DFT-HSE06 predicts that ZrW2O8 (C2/c) has a mean atomic volume of 13.1 A^3/atom. In experiments on ZrW2O8 (P213), the volume is 17.44 Å³/atom (diffraction).
revPBE+D3 predicts that alpha-Cs3Sb2Cl9 (P321) has a mean atomic volume of 34.3 A^3/atom. Experiment gives it a volume of 33.68 Å³/atom (diffraction).
DFT-r2SCAN gives NaSr2O6I (R-3) a theoretical density of 5.184 g/cm^3, a mean nearest-neighbour distance of 2.050 Å, a lattice parameter a of 5.816 Å, a unit-cell parameter c of 13.82 Å and an average Na-site bond length (6 nearest neighbors) of 2.263 Å.
r²SCAN+rVV10 gives HgCd3S4 (Pmn21) an energy above hull (E_hull) of 13 meV/atom, a cohesive energy of the solid of 2.77 eV/atom, a theoretical density of 5.49 g/cm^3 and a formation energy E_f calculated with spin–orbit coupling (SOC) of -0.638 eV/atom.
r²SCAN + SOC predicts that Rb2YF5 (Pnma) has a r²SCAN bandgap including SOC of 7.60 eV.
r²SCAN+U gives BaSrMnWO6 (F-43m) a principal EFG component Vzz at the W site of -0.04 ×10²¹ V/m², an asymmetry parameter of the electric field gradient at W of 0.00, a principal EFG component Vzz at the O site of 1.66 ×10²¹ V/m², an asymmetry parameter of the electric field gradient at O of 0.52, an O quadrupolar coupling constant CQ (absolute value) of 1.03 MHz and a position of the highest-frequency peak in the oxygen NQR spectrum of 0.295 MHz.
DFT-r2SCAN gives ε-Bi2O3 (+1.5% biaxial strain in the (100) plane) a strain along the (100) plane normal of -1.728 %.
DFT-HSE06 gives the F_O–V_Zr complex in HfZrO4 (Pc) (an ordered alloy) (remark: the host may rearrange around F_O–v_Zr(0); F_O–v_Zr can rearrange into a lower defect; the host may rearrange around v_Zr(-1); v_Zr can rearrange into a lower defect) a complex binding energy ((F_O–V_Zr)× formed from F_O• + V_Zr′, positive means attraction) of 0.97 eV.
DD-RSH-CAM predicts that zircon-type ScVO4 (I41/amd) has a calculated DD-RSH-CAM direct–fundamental gap difference Eg,dir − Eg of 0.00 eV.
DFT-r2SCAN gives IrZn3 (P63/mmc) a per-atom electron population of the occupied Ir(5d) states of 8.7, a centroid of the occupied Ir 5d PDOS (EF = 0) of -2.72 eV, a per-atom electron population of the occupied Zn(3d) states of 10 and a centroid of the occupied Zn 3d PDOS (EF = 0) of -7.74 eV.
PBE0 predicts that NaAlAsH (P63mc) (at 6 GPa) has a calculated Eg^dir of 4.304 eV.
DFT-r2SCAN predicts that Hf3Ni (Pm-3n) has a principal EFG component Vzz at the Hf site of 37.7 ×10²¹ V/m², an asymmetry parameter of the electric field gradient at Hf of 0.00, a Hf quadrupolar coupling constant CQ (absolute value) of 3071 MHz, a position of the highest-frequency peak in the hafnium NQR spectrum of 658 MHz and a principal EFG component Vzz at the Ni site of 0.00 ×10²¹ V/m².
DFT-r2SCAN gives CuAuIn2S4 (Fmm2) (at 300 K) a cubic force at classical thermal amplitudes (% of harmonic) of 23, a 4ph percentage of the scattering rate of heat-carrying modes of 11 and a percentage of lattice thermal conductivity from wave-like tunnelling of 4.
r²SCAN+U gives BiMgCo3O8 (R-3m) (at 300 K) a κL of 24 W/mK, a lattice thermal conductivity without isotope scattering of 24 W/mK, a κph with boundary scattering for 100 nm grains of 12 W/mK, a phonon thermal diffusivity Dph of 9.1 mm²/s, a constant-volume heat capacity of 2.60 MJ/(m³ K) and a heat-capacity-weighted mean anharmonic linewidth relative to frequency (%) of 0.68.
r²SCANh gives KHI2 (P21/m) a static dielectric constant κ of 8.6.
r²SCAN+rVV10 predicts that C32H28CaO14PbS4 (010) (C2/m) (terminated by 2 H over C2S, from the bulk band edges) has a surface ionization potential (IP) of 5.26 eV.